Measured properties

- Tb4SiBr6 (Pbam, Z = 2, 293 K, diffraction): cell volume V (measured) 731 Å³